Calculated properties

TaNb$_2$ in No. 12 / MACE-MPA-0 (machine-learned potential) / ΔE$_f$ 0.00 eV atom⁻¹
A-type terbium sesquioxide / r²SCAN / ΔE$_f$ -3.83 eV atom⁻¹; vs expt.: Tb2O3 (body-centred cubic, Ia-3): formation enthalpy = -445.6 kcal/mol, or -3.865 eV/atom (298.15 K)
Bi$_4$GeTe$_7$ in No. 164 / r²SCAN / ΔE$_f$ -0.23 eV atom⁻¹; vs expt.: formation enthalpy = -191 kJ/mol (quantitative DTA)
MgCoGe2 in Cmcm / r²SCAN / ΔE$_f$ -0.12 eV atom⁻¹
Ti5NiRu4 in P4/mmm / r²SCAN / ΔE$_f$ -0.73 eV atom⁻¹
Al$_3$Ti$_{10}$Sb$_3$ in No. 189 / r²SCAN / ΔE$_f$ -0.47 eV atom⁻¹
double perovskite LuBa$_2$SbO$_6$ / r²SCAN / ΔE$_f$ -2.96 eV atom⁻¹
CoV2O6 in C2/c / r2SCAN+U / ΔE$_f$ -2.13 eV atom⁻¹
CsHfBr3 in P63/mmc / r²SCAN / ΔE$_f$ -1.59 eV atom⁻¹
Ag3Bi3GeS8 in R-3m / r²SCAN / ΔE$_f$ -0.28 eV atom⁻¹
SnMg$_3$BaN$_4$ in No. 8 / r²SCAN / ΔE$_f$ -0.73 eV atom⁻¹
Tl2SiS3 in P-1 / r2SCAN+rVV10 / ΔE$_f$ -0.69 eV atom⁻¹